Calculated properties

Crystal; Symmetry; Functional; Result; experiment
K4PoSe; #123; r2SCAN+rVV10; "electric field gradient Vzz at Se -1.88 ×10²¹ V/m²; selenium electric field gradient (EFG) asymmetry parameter 0.00"; -
ScNi2Ge; Cmcm; r²SCAN; "electric field gradient Vzz at Sc -1.40 ×10²¹ V/m²; scandium electric field gradient (EFG) asymmetry parameter 0.43; Sc quadrupolar coupling constant CQ (absolute value) 7.44 MHz; Sc NQR frequency ν_NQR (highest line) 1.56 MHz; electric field gradient Vzz at Ni -2.20 ×10²¹ V/m²; nickel electric field gradient (EFG) asymmetry parameter 0.99"; -
Mn3Fe2RhAs3; Amm2; r²SCAN; "electric field gradient Vzz at Fe -3.54 ×10²¹ V/m²; iron electric field gradient (EFG) asymmetry parameter 0.74; electric field gradient Vzz at Rh -2.07 ×10²¹ V/m²; rhodium electric field gradient (EFG) asymmetry parameter 0.36"; -
bismuth-II; -; r2SCAN+rVV10; "electric field gradient Vzz at Bi -12.2 ×10²¹ V/m²; bismuth electric field gradient (EFG) asymmetry parameter 0.29; Bi quadrupolar coupling constant CQ (absolute value) 125 MHz; Bi NQR frequency ν_NQR (highest line) 20.7 MHz"; Bi (R-3m): quadrupole coupling = 48.8 MHz (for Bi, for ²⁰⁹Bi, at 300 K, by nuclear quadrupole resonance, on a polycrystal)
La7PdRh4; #8; r²SCAN; "electric field gradient Vzz at Pd 2.52 ×10²¹ V/m²; palladium electric field gradient (EFG) asymmetry parameter 0.89; Pd quadrupolar coupling constant CQ (absolute value) 40.2 MHz; Pd NQR frequency ν_NQR (highest line) 10.8 MHz"; -
C16H13Cl2N3S; #15; r2SCAN+rVV10; "electric field gradient Vzz at S -18.4 ×10²¹ V/m²; sulfur electric field gradient (EFG) asymmetry parameter 0.99; S quadrupolar coupling constant CQ (absolute value) 30.9 MHz; S NQR frequency ν_NQR (highest line) 17.8 MHz; electric field gradient Vzz at Cl 36.1 ×10²¹ V/m²; chlorine electric field gradient (EFG) asymmetry parameter 0.07"; -
Ga3RuSc4; #25; r²SCAN; "electric field gradient Vzz at Ru -4.29 ×10²¹ V/m²; ruthenium electric field gradient (EFG) asymmetry parameter 0.08; Ru quadrupolar coupling constant CQ (absolute value) 47.7 MHz; Ru NQR frequency ν_NQR (highest line) 14.3 MHz"; -
Sr2GeSe2S2; Ama2; r2SCAN+rVV10; "electric field gradient Vzz at Ge -0.33 ×10²¹ V/m²; germanium electric field gradient (EFG) asymmetry parameter 0.08; Ge quadrupolar coupling constant CQ (absolute value) 1.58 MHz; Ge NQR frequency ν_NQR (highest line) 0.264 MHz; electric field gradient Vzz at Se 33.1 ×10²¹ V/m²; selenium electric field gradient (EFG) asymmetry parameter 0.10"; -
CaHf2N4Zn; #63; r²SCAN; "electric field gradient Vzz at Ca 2.53 ×10²¹ V/m²; calcium electric field gradient (EFG) asymmetry parameter 0.04; Ca quadrupolar coupling constant CQ (absolute value) 2.49 MHz; Ca NQR frequency ν_NQR (highest line) 0.534 MHz; electric field gradient Vzz at Zn -1.71 ×10²¹ V/m²; zinc electric field gradient (EFG) asymmetry parameter 0.56"; -
Ca8IrSn2; C2/m; r²SCAN; "electric field gradient Vzz at Sn -6.81 ×10²¹ V/m²; tin electric field gradient (EFG) asymmetry parameter 0.91"; -
BaPt2Sn; #59; r²SCAN; "electric field gradient Vzz at Ba -14.5 ×10²¹ V/m²; barium electric field gradient (EFG) asymmetry parameter 0.15; Ba quadrupolar coupling constant CQ (absolute value) 82.9 MHz; Ba NQR frequency ν_NQR (highest line) 41.6 MHz; electric field gradient Vzz at Sn 10.6 ×10²¹ V/m²; tin electric field gradient (EFG) asymmetry parameter 0.44"; -
Mo6Nb2Ti; #2; r²SCAN; "electric field gradient Vzz at Ti 1.44 ×10²¹ V/m²; titanium electric field gradient (EFG) asymmetry parameter 0.19; Ti quadrupolar coupling constant CQ (absolute value) 8.58 MHz; Ti NQR frequency ν_NQR (highest line) 1.83 MHz; electric field gradient Vzz at Nb 2.05 ×10²¹ V/m²; niobium electric field gradient (EFG) asymmetry parameter 0.47"; -